glassy Si<sub>0.86</sub>Al<sub>0.14</sub>O<sub>0.261</sub>N<sub>1.113</sub> / r2SCAN with HSE06's shift (remark: a learned potential made the glass) / calculated Tauc gap: 4.816 eV / refractive index at 633 nm: 1.952
Sc<sub>2</sub>Mg<sub>2</sub>CuAgAu<sub>2</sub> [P-4m2] / r2SCAN / interband ε2 (0.5 eV): 95 / interband ε2 (0.75 eV): 54 / interband ε2 (1 eV): 23 / interband ε2 (1.25 eV): 12 / interband ε2 (1.5 eV): 7.7 / interband ε2 (2 eV): 6.5
Mg3ZnO4 [Pmmm], Li on Mg's site / the study of a defect (r2SCAN, against HSE06's band edges, with one trapped carrier's self-interaction removed) / defect's formation energy in mid-gap, under the growth that favours it: -0.55 eV
Ca<sub>7</sub>Pd<sub>2</sub>Au<sub>2</sub> [Imm2] / r2SCAN / absorption of a small sphere in water (400 to 700 nm): 43 μm²/μm³ / absorption of a small sphere in water (700 to 1350 nm): 5.2 μm²/μm³
NiCoCr<sub>4</sub>S<sub>8</sub> [F-43m] / r2SCAN / rms displacement along one axis at 0 K (Ni): 0.044 Å / rms displacement along one axis at 0 K (Co): 0.043 Å / rms displacement along one axis at 0 K (Cr): 0.042 Å / rms displacement along one axis at 0 K (S): 0.048 Å
MgRhSb [F-43m] / r2SCAN / unscreened plasma energy of free electrons: 6.67 eV / lowest plasmon: 3.06 eV / width of clear window above plasmon: 0.00 eV / plasmonic quality −ε1/ε2 at 633 nm: 0.28 / sunlight absorbed by an opaque piece: 33 % / daylight through a 10 nm film: 43 %
CaIrAlSi2 [I-4m2] / r2SCAN / reflectance (450 nm): 47 % / reflectance (550 nm): 50 % / reflectance (633 nm): 50 % / reflectance (650 nm): 47 %
MnFe<sub>6</sub>Co [R-3m] / r2SCAN / interband ε2 (0.5 eV): 55 / interband ε2 (0.75 eV): 50 / interband ε2 (1 eV): 31 / interband ε2 (1.25 eV): 22 / interband ε2 (1.5 eV): 20 / interband ε2 (2 eV): 18
TaAsO4 [P-1] / r2SCAN / energy above hull: 24 meV/atom / cohesive energy: 6.01 eV/atom / density: 6.51 g/cm³ / formation energy with spin-orbit coupling: -2.304 eV/atom
TlFeCr<sub>2</sub>O<sub>8</sub> [C2/m] / r2SCAN+U / electron mass (along b): 1.2 m_e / electron mass (at 4° from a): 11 m_e / electron mass (at 4° from the normal to the ab plane): 34 m_e
Zr<sub>3</sub>GeP [Cmcm] / HSE06 / lowest optical phonon at the zone centre (negative if imaginary): 93.12 cm⁻¹
Nb<sub>4</sub>MoSb<sub>4</sub>(100) [I4/m], top layer Sb, then Nb / r2SCAN / outer atoms move out from slab middle (Sb): 0.42 Å
Ta<sub>2</sub>MoTe<sub>2</sub>S<sub>4</sub> [P3m1] / r2SCAN+rVV10 / density: 7.05 g/cm³
Ba<sub>2</sub>PtCu<sub>3</sub>Sb<sub>4</sub> [P-4m2] / r2SCAN / plasma frequency: 4.12 eV / rms Fermi velocity: 6.22 ×10⁵ m/s / resistivity times mean free path: 19.5 ×10⁻¹⁶ Ω m² / lowest plasma frequency: 2.45 eV / highest plasma frequency: 4.75 eV / resistivity times mean free path along best axis: 15.1 ×10⁻¹⁶ Ω m²
HfMoCo<sub>2</sub>Si<sub>2</sub> [Pmn2<sub>1</sub>] / RPBE / adsorption energy of H by RPBE: -0.89 eV
Y<sub>4</sub>RhInGe<sub>4</sub> [C2/m] / r2SCAN / plasma frequency: 1.68 eV / rms Fermi velocity: 2.83 ×10⁵ m/s / resistivity times mean free path: 53.2 ×10⁻¹⁶ Ω m² / lowest plasma frequency: 1.23 eV / highest plasma frequency: 2.20 eV / resistivity times mean free path along best axis: 33.0 ×10⁻¹⁶ Ω m²
Mn2NiMg3 [P4/mmm], on the lattice of Mn2NiAl3 / PBEsol+SOC / net magnetic moment: 0.89 μB/atom
Sr<sub>2</sub>CoMnO<sub>6</sub> [I4/mmm] / r2SCAN+U / quadrupole coupling size (Co): 152 MHz / highest NQR line (Co): 32.5 MHz / field gradient Vzz (Mn): 2.20 ×10²¹ V/m² / field gradient's asymmetry (Mn): 0.00 / quadrupole coupling size (Mn): 17.6 MHz / highest NQR line (Mn): 5.27 MHz
matlockite-type strontium chlorofluoride / vdW-DF-cx / elastic constant C33: 77.8 GPa / elastic constant C44: 29.2 GPa / elastic constant C66: 32.4 GPa; vs observed: C33 = 76.8 GPa (ultrasonic and Brillouin scattering), C44 = 28.7 GPa (ultrasonic and Brillouin scattering), C66 = 31.5 GPa (ultrasonic and Brillouin scattering)
CsBaP3 [C2/m] / r2SCAN+rVV10 / nearest neighbours (P–P): 2.24 Å / nearest neighbours (Ba–P): 3.14 Å / nearest neighbours (Cs–P): 3.49 Å
Ba<sub>2</sub>Au<sub>5</sub>Sb<sub>2</sub>P [P-4m2] / MACE-MPA-0 (machine-learned potential) / lowest optical phonon at the zone centre (negative if imaginary): -27.88 cm⁻¹
CuAlTeS [I2<sub>1</sub>2<sub>1</sub>2<sub>1</sub>], mobile holes (h⁺) / HSE06 + spin-orbit coupling / highest power factor over relaxation time (300 K): 34 ×10¹⁰ W/(m K² s) / highest power factor over relaxation time (600 K): 69 ×10¹⁰ W/(m K² s) / highest power factor over relaxation time (900 K): 90 ×10¹⁰ W/(m K² s)
Ta3VPt4 [I4/mmm] / PBEsol / volume: 15.4 Å³/atom
LuB<sub>3</sub> [Pmc2<sub>1</sub>] / r2SCAN / net magnetic moment: 0.00 μB/atom
diiodine hexaoxide [P-1] / HSE06 / electronic permittivity: 4.47 / refractive index: 2.11 / birefringence: 0.589 / reflectance below the gap: 0.128 / electronic polarisability: 6.86 Å³ per formula unit
Sr<sub>9</sub>H<sub>14</sub>O<sub>2</sub> [P-3] / r2SCAN / mean Bader charge (Sr): 1.52 e / mean Bader charge (O): -1.49 e / mean Bader charge (H): -0.77 e
MgIn<sub>2</sub> [P2/m] / r2SCAN / resistivity times mean free path along worst axis: 9.95 ×10⁻¹⁶ Ω m²
Ba3SrTa2O9 [P-3m1], (01-11) surface, ending in Ba over O, from the bulk band edges / HSE06 / surface electron affinity: -0.19 eV
hexagonal gallium nitride, Al<sub>Ga</sub>-In<sub>Ga</sub> / r2SCAN / binding energy (positive if they attract) (Al_Ga(0) + In_Ga(0) → Al_Ga–In_Ga(0)): 0.03 eV
MgAs<sub>2</sub> [I4<sub>1</sub>22] / HSE06 + spin-orbit coupling / undoped Seebeck coefficient (a, 900 K): -569 μV/K / undoped Seebeck coefficient (c, 900 K): -364 μV/K
CsCrV<sub>2</sub>O<sub>7</sub> [P2/c] / r2SCAN+U / bulk over shear modulus: 1.65 / longitudinal sound speed: 5.25 km/s / transverse sound speed: 3.04 km/s / mean sound speed: 3.37 km/s / Debye temperature: 424 K / minimum lattice thermal conductivity: 1.1 W/(m K)
KSnPS<sub>4</sub> [P2<sub>1</sub>/c], point defect N<sub>S</sub>, site 4e at 0.13 0.08 0.93 / HSE06 (remark: further charges may be stable) / transition level above valence band (+1/-1): 0.64 eV / transition level below conduction band (+1/-1): 1.92 eV